| compound | symmetry | system | theory | remark | result | expt. |
|---|---|---|---|---|---|---|
| orthorhombic La3SiN | Pnma, no. 62 | - | r2SCAN+rVV10 | - | formation energy -0.99 eV/atom | - |
| Ruddlesden–Popper Sr3Ti2O7 | I4/mmm, no. 139 | +0.75% shear strain between [100] and [001] | DFT-r2SCAN | - | lowest optical phonon at the zone centre (negative if imaginary) 85.65 cm⁻¹; mean electronic relative permittivity 4.904; long-wavelength refractive index (mean over directions) 2.214 | unstrained Sr3Ti2O7 (I4/mmm): electronic permittivity = 4.7 (powder, infrared reflectivity fit) |
| TiSi2(111) [Fddd]/Ag3Sn(100) interface | - | - | r2SCAN+rVV10 | - | work of separation 1.38 J/m²; shortest distance across 2.44 Å; contact potential -0.05 eV | - |
| monoclinic Au4ZnSn | P2/m, no. 10 | - | DFT-r2SCAN | - | unscreened plasma energy of free electrons 7.19 eV; least unscreened plasma energy over polarisations 6.95 eV; plasmonic quality −ε1/ε2 at 633 nm 1.2; sunlight absorbed by an opaque piece 22 %; daylight through a 10 nm film 25 %; width of hyperbolic range 0.00 eV | - |
| alpha-PbO2-type GeO2 | - | neutral O vacancy, O-rich | DFT-r2SCAN | - | unrelaxed formation energy 5.18 eV; change of net moment 0.0 μB | - |
| orthorhombic TaNi2P | Pnma, no. 62 | - | DFT-r2SCAN | - | states at Fermi level with spin-orbit coupling 0.19 per eV per atom; cohesive energy with spin-orbit coupling 5.65 eV/atom | - |
| tetragonal MgGa2GeN4 | I-42m, no. 121 | - | DFT-HSE06 | - | calculated band gap 3.45 eV | - |
| olivine NiPO4 | - | at 600 K | r2SCAN+U | - | median free path (heat carriers) 14 nm; median speed (heat carriers) 3.5 km/s; median lifetime (heat carriers) 3.8 ps | - |
| film of Ga2AsP(100) [zincblende (110)] on Si3Ge(112) [diamond structure (110)], fit 2 | - | - | r2SCAN+rVV10 with HSE06 band edges | not checked against measurements | valence offset (film less substrate) -0.29 eV; conduction offset (film less substrate) 0.65 eV | - |
| monoclinic Cu2SnS3 | - | - | HSE06 + spin-orbit coupling | - | mean electron effective mass 0.14 m_e | - |
| AsSeS | P21 | - | r2SCAN+rVV10 | - | elastic constant (C46) -0.8 GPa | - |
| Sc1.5In0.5Ge2O7 | C2/m, no. 12 | random-alloy phase | DFT-HSE06 | - | calculated band gap with spin-orbit coupling 5.31 eV; calculated gap bowing 2.28 eV | - |